1. CuNCO in P21/m, monoclinic: GW (G0W0@HSE06) computed E_g 5.18 eV
2. CdZn4Se4S in Imm2, holes: HSE06 + SOC thermopower at 600 K for a doping level of 1e+18 cm⁻³ 606 uV/K, thermopower at 600 K for a doping level of 1e+19 cm⁻³ 409 uV/K, thermopower at 600 K for a doping level of 1e+20 cm⁻³ 222 uV/K, thermopower at 600 K for a doping level of 1e+21 cm⁻³ 88 uV/K
3. La2YCoSn in P4/mmm: r²SCAN real part of the relative permittivity at 633 nm 2.7, imaginary relative permittivity (2nk) at 633 nm 17
4. In2AlF9 in P321, trigonal: r²SCAN maximum longitudinal piezoelectric modulus e 0.28 C/m², maximum longitudinal piezoelectric coefficient d_33* 3.6 pC/N, largest shear piezoelectric modulus d 7.2 pC/N, abs(d_h) 0.0 pC/N, largest longitudinal open-circuit electric field per unit uniaxial stress 67.8 mV m/N, k²_max (thickness-shear mode) 3.2 %
5. GeAsSe in C2/m, monoclinic, 2D slab, N = 3 layers: HSE06+D3 cleavage energy 0.26 J/m^2
6. silver metagermanate in Cmc21, orthorhombic: r²SCAN ΔE_hull 41 meV atom⁻¹, cohesive energy 3.97 eV per atom, mass per unit volume 6.52 g cm⁻³
7. Hf2Pd3Zn in P4mm, tetragonal: r²SCAN optical absorption per unit volume of a small spherical particle in water between 400 and 700 nm 12 μm²/μm³, optical absorption per unit volume of a small spherical particle in water between 700 and 1350 nm 6.4 μm²/μm³
8. Cs2KYBr6 in P21/c, monoclinic: r²SCAN+rVV10 ΔE_hull 10 meV atom⁻¹, cohesive energy 3.70 eV per atom, mass per unit volume 3.74 g cm⁻³
9. Cs3SrMg2Cl9 in P-3m1, trigonal: r²SCAN+rVV10 shifted to the HSE06 gap long-wavelength limit of the optical refractive index n_∞ 1.69, optical permittivity ε_opt 2.87, RI at 589 nm 1.71, optical anisotropy Δn in the long-wavelength limit 0.001, birefringence Δn at 589 nm 0.001, Abbe number V_d 49
10. Ni0.75Cu0.25O in Fm-3m, random alloy: r²SCAN+U mean magnitude of m_s(Ni) inside atomic spheres 1.65 Bohr magnetons, mean magnitude of m_s(Cu) inside atomic spheres 0.60 Bohr magnetons
11. SiO2 in C2/m: PBEsol+D3(BJ) computed direct band gap 5.769 eV; vs experiment: SiO2 (P42/mnm): optical gap 8.75 eV (single crystal, 290 K, optical absorption threshold)
12. cobalt(II) selenide in P-3m1, trigonal: HSE06 computed E_g 1.99 eV
13. SrPtF5 in C2/c, monoclinic: HSE06 computed E_g 0.00 eV
14. Ac6CrSi2S14 in P1: r²SCAN+rVV10 mean atomic volume 25.0 Å³ per atom
15. SrNi(SeO4)2 in R-3, rhombohedral, (11-212) slab, terminated by O (out of SrNiSe2O6), with O, SrNiSe2O5 (out of SrNiSe2O6) and O beneath: r²SCAN+U outward relaxation of surface O atoms relative to the slab center -0.05 angstrom
16. SnGe2S6 in C2/c, monoclinic, using the SnGe2Se6 cell parameters: r²SCAN lowest q = 0 optical phonon frequency ν_opt (minus sign if imaginary) 19.51 cm^-1, average high-frequency dielectric constant 4.954, n_∞ (orientational average) 2.226
17. C35H30BrFN4O4 in P1: r²SCAN+rVV10 ΔH_f -0.13 eV per atom
18. Zr3N2 in R-3m: r²SCAN (remark: metallic, and in good metals electrons carry most of the heat) bulk/shear modulus ratio 1.86, longitudinal speed of sound 6.98 km s⁻¹, transverse wave speed c_T 3.91 km s⁻¹, average sound velocity 4.35 km s⁻¹, Debye temperature T_D 530 K, amorphous limit of the lattice thermal conductivity 1.4 W/(m K)
19. SrPtGeO5 in C2/c, monoclinic: r²SCAN shifted to the HSE06 gap computed onset–gap separation (E_onset − E_gap) 0.36 eV, photon energy at which the direct absorption coefficient reaches 10 μm⁻¹ 3.82 eV, direct optical absorption coefficient α at λ = 589 nm 0.63 per μm, theoretical maximum power conversion efficiency of a 0.5 μm thick solar cell from direct absorption 17.4 %
20. NaSn3SbTe5 in R3m, rhombohedral: r²SCAN+rVV10 tin 5s occupation number per atom 1.9, barycentre of the filled part of the Sn 5s band referenced to the valence band edge E_v -6.37 eV, tin 5p occupation number per atom 2.0, antimony 5s occupation number per atom 1.9, barycentre of the filled part of the Sb 5s band referenced to the valence band edge E_v -9.21 eV, antimony 5p occupation number per atom 2.7
21. trirutile-type MgTa2O6(100) covered by bct In(001): r²SCAN+rVV10 with HSE06 band edges (remark: this method failed a lab check: a barrier's change between two metals on one substrate) electron barrier height 0.274 eV, hole barrier height 4.17 eV
22. V3Sn in Cmcm, (110) surface, ending in Sn over V: r²SCAN surface energy 1.35 J/m^2
23. Al3Zn5P4 in Cm: r²SCAN ΔH_f 0.16 eV per atom
24. Rh4Fe in R-3m, rhombohedral: PBEsol mean atomic volume 13.1 Å³ per atom
25. CrPd6Zn in P4/mmm: r²SCAN shear modulus 54.0 GPa, E 146 GPa, transverse contraction ratio 0.36, mass per unit volume 10.7 g cm⁻³, hydrostatic bulk modulus 169 GPa, A_U 1.2
26. Zn2Ni3O8 in P4332, cubic, temperature: 300: r²SCAN+U phonon thermal conductivity κ_ph in the direction where it is highest, from the Boltzmann equation with r2SCAN+U at room temperature 10.02 W/(m K), average lattice thermal conductivity of the isotopically pure crystal at room temperature (BTE, r2SCAN+U) 10.14 W/(m K), r2SCAN+U BTE 4ph share of heat-carrying phonon scattering at room temperature 4.8 %, r2SCAN+U BTE phonon MFP at 50% thermal conductivity accumulation at room temperature 124.9 nm, κ_ph,a (300 K, r2SCAN+U BTE) 10.02 W/(m K), lattice thermal conductivity along the b axis at room temperature (BTE, r2SCAN+U) 10.02 W/(m K)
27. CsNbB2O6 in Pmn21, orthorhombic: SCAN ΔH_f -2.74 eV per atom
28. Cd3HgS3Se in Pm: vdW-DF3-opt2 (remark: doubtful: the gap is so narrow that the bands may be inverted) CBM effective mass 0.04 mₑ
29. ordered Mg0.2Zn0.8S in P3m1, trigonal, (11-20) slab, MgZn4S5-terminated, with MgZn4S5 beneath: r²SCAN average surface stress (f_xx + f_yy)/2 (positive in tension) 0.2 N/m
30. Sr4PbSe5 in I4/m, tetragonal: r²SCAN+SOC (remark: doubtful: it includes the strain energy of another functional's geometry) ΔH_f -2.02 eV per atom
31. Sr2MgSbAs in Cmc21: HSE06 + SOC intrinsic thermopower at 900 K with a scattering rate proportional to the density of states -512 uV/K
32. cubic GaSb(100) on tetragonal InGaSb2(001) [zincblende (100)], coincidence cell 4: r²SCAN+rVV10 minimum film–substrate interatomic distance 2.67 angstrom